We ran r2SCAN meta-GGA on TlRhF4 (C2/c) and found that its 46 component of the elastic stiffness tensor in Voigt notation is -12.1 GPa.
When Co2UN2 (I41/amd) is calculated with r2SCAN meta-GGA, the D_calc is 10.39 g/cc, the ΔE vs. competing phases is 444 meV per atom, the cohesive energy is 5.39 eV per atom and the DOS at the Fermi level is 0.50 per eV per atom.
We ran r2SCAN meta-GGA on NbPt3Al2 (P4/mmm) and found that its electronic density of states at the Fermi level N(E_F) is 0.46 per eV per atom.
We ran r²SCAN+rVV10 on Rb3GaBi2 (Ibam) and found that its electron density-of-states effective mass is 0.079 m_e, its N_c at 300 K is 5.6e+17 cm^-3, its ΔE to next CB is 0.87 eV, its effective hole mass is 1.3 m_e, its hole density-of-states effective mass is 3.7 m_e and its N_v at 300 K is 1.8e+20 cm^-3.
When SrCu2Al (R3m) is calculated with r2SCAN meta-GGA, the interband imaginary permittivity ε″ at 3 eV is 3.3 and the interband imaginary permittivity ε″ at 5 eV is 4.0.
We ran r2SCAN meta-GGA on Y2TaB6 (P6/mmm) and found that its B_0 is 201 GPa.
We ran r²SCAN+rVV10 on PdC10N2H8Cl4 (P-1) and found that its C 2p orbital occupancy per atom is 2.6, its mean energy of the filled carbon 2p states measured from the valence band edge is -5.80 eV, its Cl 3p orbital occupancy per atom is 5.3 and its mean energy of the filled chlorine 3p states measured from the valence band edge is -3.04 eV.
We ran r2SCAN meta-GGA on EuGe2-type strontium digermanide and found that its volume per atom is 25.4 Å3/atom. Experiment gives it a volume of 25.11 Å³/atom (diffraction).
We ran r2SCAN meta-GGA on the (312) surface of Ta12W12Os5Au3 (Im-3) and found that its γ_surf is 3.12 J/m2.
When Bi4MnS7 (C2/m) is calculated with r2SCAN meta-GGA, the 44 component of the elastic stiffness tensor in Voigt notation is 10.4 GPa, the 55 component of the elastic stiffness tensor in Voigt notation is 23.8 GPa, the 66 component of the elastic stiffness tensor in Voigt notation is 37.3 GPa, the 15 component of the elastic stiffness tensor in Voigt notation is -1.5 GPa, the 25 component of the elastic stiffness tensor in Voigt notation is 1.7 GPa and the 35 component of the elastic stiffness tensor in Voigt notation is 2.3 GPa.
When an I4/m Nb21S8 (110)/Im-3m Nb (110) junction is calculated with r²SCAN+rVV10, the work of separation (WoS) is 4.08 J/m2, the shortest film–substrate distance is 2.51 Å and the work function difference (Nb21S8 minus Nb) is -1.08 eV.
When Co2GaGe (Fm-3m) is calculated with PBEsol+SOC, the near-Fermi-level density of states (DOS, window half-width ≈ 0.4 eV) is 0.544 states/eV per atom, the highest spin magnetic moment among all atomic sites is 0.614 μ_B and the maximum magnitude of the site-projected orbital moment is 0.026 μ_B.
We ran r²SCAN+U on Cr2P5O16 (P2/c) and found that its calculated hydrostatic deformation potential of the lowest direct gap (dE/d ln V) is 0.43 eV, its d ln μ/d ln V of the magnetic moment μ is 0.10 and its bulk modulus (K) is 45.2 GPa.
When Cs2ScBr5 (I4mm) is calculated with r²SCAN+rVV10, the effective mass of holes in the a–b plane is 1.7 m_e and the hole effective mass along the c axis is 23 m_e.
We ran r²SCAN+rVV10 on Tl2NpGeS4 (P2/m) and found that its electron density-of-states effective mass is 6.5 m_e, its N_c at 300 K is 4.2e+20 cm^-3, its energy separation to the next conduction band of the same spin is 0.03 eV, its effective hole mass is 0.52 m_e, its hole density-of-states effective mass is 0.57 m_e and its N_v at 300 K is 1.1e+19 cm^-3.
When Y2RuIn8 (P4/mmm) is calculated with r2SCAN meta-GGA, the average Bader volume of Y is 17.1 Å³, the average Bader volume of Ru is 21.5 Å³ and the average Bader volume of In is 25.3 Å³.
When Ga2Ti2O7 (C2/m) is calculated with r²SCAN+U, the D_calc is 4.36 g/cc and the ΔE vs. competing phases is 123 meV per atom.
We ran DFT-LDA on NiSiP (F-43m) and found that its E_f is -0.27 eV per atom.
When the (111) surface of TaCo6Ni (P4/mmm) is calculated with r2SCAN meta-GGA, the electron work function is 4.60 eV.
When Ge/Si0.3125Ge0.59375Sn0.09375 on Ge(001) is calculated with HSE06 + SOC, the electron barrier from Ge into Si0.3125Ge0.59375Sn0.09375 is 0.011 eV, the hole barrier from Ge into Si0.3125Ge0.59375Sn0.09375 is 0.111 eV, the calculated band gap of Ge is 0.716 eV and the calculated band gap of Si0.3125Ge0.59375Sn0.09375 is 0.838 eV.
When Nd2SnS5 (Pbam) is calculated with r2SCAN meta-GGA (remark: 4f levels left out), the ΔE_hull is 0.0 meV per atom, the D_calc is 5.32 g/cc and the formation energy E_f calculated with spin–orbit coupling (SOC) is -1.686 eV per atom. In the lab, Nd2SnS5 (Pbam) shows a density of 5.504 g/cm³ (orthorhombic, from X-ray cell).
We ran DFT (PBEsol) on Hf3V5Zn2 (Amm2) and found that its E_f is 0.08 eV per atom.
When Co2VSi (Fm-3m) is calculated with r2SCAN meta-GGA, the volume per atom is 11.2 Å3/atom.
When BaSe2F10 (C2/c) is calculated with r²SCAN+rVV10, the hole density-of-states effective mass is 8.5 m_e, the N_v at 300 K is 6.3e+20 cm^-3 and the E(VB) − E(VB−1) is 0.00 eV.